Calculated properties

YZn5 in P6/mmm by PBEsol (remark: without LO-TO splitting) -> top optical phonon 251 cm-1
cubic Laves phase NaPt₂ by PBEsol -> lattice constant a 7.476 Å, density 13.14 g/cm³, mean distance to the nearest neighbour 2.795 Å; vs observed: a = 7.48 Å (C15 Cu2Mg type)
AuKTe in Pmma, No. 51 by r2SCAN -> density 5.52 g/cm³, energy above competing phases 11 meV/atom, cohesive energy 2.94 eV/atom
lanthanum manganese oxide in Pnma, No. 62 by r2SCAN -> density 6.68 g/cm³, cohesive energy 6.15 eV/atom, states at Fermi level 0.09 per eV per atom; vs observed: density 6600 kg/m³ (298 K, from lattice constants), cohesive energy 6.084 eV per atom (perovskite)
AlLiZn₂ in Pmmn, No. 59 by anisotropic Eliashberg theory in PBEsol -> superconducting temperature by anisotropic Eliashberg theory 0.0 K
AgPS3 in C2/m by HSE06+D3 -> net moment 0.00 μB/atom
indium oxide fluoride in R3̄m, No. 166 by PET-OMAD-S (machine-learned potential) -> volume 11.9 Å³/atom; vs observed: InOF (Fddd): volume 12.48 Å³/atom (diffraction)
RbN3 in P4/mmm, +3% biaxial strain in the (100) plane, other dimensions held by PBEsol -> energy relative to the unstrained cell 5.586 meV/atom, mean in-plane stress, positive in tension 1.613 GPa
B₄UW in Cmmm, No. 65 by LDA -> depth of absorption at 30.4 nm by TDDFT 17.9 nm, depth of absorption at 58.4 nm by TDDFT 7.7 nm, reflectance at 30.4 nm by TDDFT 1.53 %, reflectance at 58.4 nm by TDDFT 22.2 %
ZrSi2S6 in C2/m by vdW-DF-cx -> volume 21.2 Å³/atom
AgF₆Sn in P1̄, No. 2 by r2SCAN -> density 4.86 g/cm³, energy above competing phases -33 meV/atom, cohesive energy 3.60 eV/atom
Cl₆LiV₂ in Pnn2, No. 34 by r2SCAN -> volume 20.8 Å³/atom
W in Im-3m by PBEsol -> volume 15.7 Å³/atom; vs observed: volume 15.85 Å³/atom (diffraction)
F₈HfPb in Cmmm, No. 65 by HSE06 -> theoretical band gap 4.39 eV
potassium hexafluoroaurate(V) in R3̄, No. 148 by G0W0 with spin-orbit coupling -> theoretical band gap 6.29 eV
InPS4 in I-4 by optB88-vdW -> volume 24.5 Å³/atom; vs observed: volume 23.87 Å³/atom (diffraction)